Nb2 O3 [C2/c] by DFT-r2SCAN → mean atomic volume 11 A^3/atom
As2 Pt1 [C2/c] by DFT-r2SCAN → mean atomic volume 20 A^3/atom [experimental value: As2 Pt1 (Pa-3): volume = 17.70 Å³/atom (diffraction)]